DFT results

compound, symmetry, case, experiment, functional, remark, result
MgAl4Te7(001), "P1, no. 1", -, -, r2SCAN meta-GGA, -, surface energy per unit area 0.37 J/m2
ilmenite-type LiAsO3, -, -, volume 9.48 Å³/atom (diffraction), HSE06 hybrid DFT, -, atomic volume 9.5 Å3/atom
CaO2, C2/c, at 300 K, -, r2SCAN meta-GGA, -, κ_lat 11 W/m·K; κ_lat without phonon-isotope scattering 11 W/m·K; lattice thermal conductivity at a crystallite size of 100 nm 8.6 W/m·K; phonon thermal diffusivity D_ph 4.3 mm²/s; volumetric specific heat at constant volume 2.62 MJ/(m³ K); heat-capacity-weighted anharmonic linewidth (% of frequency) 1.3
AgAlS2, "P3m1, no. 156", "(10-10) biaxial strain, ε = +0.5%", "unstrained AgAlS2 (chalcopyrite, I-42d): band gap 3.13 eV", HSE06 hybrid DFT, -, computed lowest direct bandgap 2.862 eV; E_strain 0.471 meV atom⁻¹; mean in-plane normal stress in the tension-positive convention 0.826 GPa
Fr2MnTiS4, "Fddd, no. 70", -, -, r2SCAN+rVV10 shifted to the HSE06 gap, -, computed absorption onset relative to the band gap 0.51 eV; energy at which direct absorption first reaches 10 per micrometre 3.60 eV; α_direct at λ = 589 nm 0.00 per μm; theoretical maximum power conversion efficiency of a 0.5 μm thick solar cell from direct absorption 3.8 %
BaAg2MgV2O8, "P-3, no. 147", -, -, r2SCAN meta-GGA, -, high-frequency dielectric constant 4.21; phonon contribution to the static permittivity 10.4; index of refraction 2.05; birefringence 0.017; normal-incidence reflectivity from ε_∞ 0.119; electronic polarisability 23.4 Å³ per formula unit
BaPt4Ga6, P-6m2, -, -, r2SCAN meta-GGA, -, intensity reflection coefficient at 450 nm 52 %; intensity reflection coefficient at 550 nm 64 %; intensity reflection coefficient at 633 nm 68 %; intensity reflection coefficient at 650 nm 68 %
GdI4, "C2/m, no. 12", -, -, r2SCAN+rVV10 shifted to the HSE06 gap, -, computed absorption onset relative to the band gap 0.03 eV; energy at which direct absorption first reaches 10 per micrometre 3.75 eV; α_direct at λ = 589 nm 0.00 per μm; theoretical maximum power conversion efficiency of a 0.5 μm thick solar cell from direct absorption 9.0 %
V3Cr2Ru, P4/mmm, -, -, r2SCAN meta-GGA, -, electric field gradient V_zz at Cr 0.92 ×10²¹ V/m²; EFG asymmetry parameter η at the Cr site 0.00; unsigned quadrupole coupling constant (QCC) of Cr 3.33 MHz; maximum chromium nuclear quadrupole resonance (NQR) frequency 1.66 MHz; electric field gradient V_zz at Ru -2.10 ×10²¹ V/m²; EFG asymmetry parameter η at the Ru site 0.00
BaSrIn4, Imm2, -, -, r2SCAN meta-GGA, -, ε_2^inter(3 eV) 14; ε_2^inter(5 eV) 3.6
Ni2Ge, "P63/mmc, no. 194", "(11-20) biaxial strain, ε = -0.5%", -, HSE06 hybrid DFT, -, computed band gap 0.00 eV
amorphous 33.3Ga2O3-66.7SnO2 (mol%), -, -, -, r2SCAN meta-GGA, a learned potential made the glass, total dielectric constant (electronic + ionic) 12.891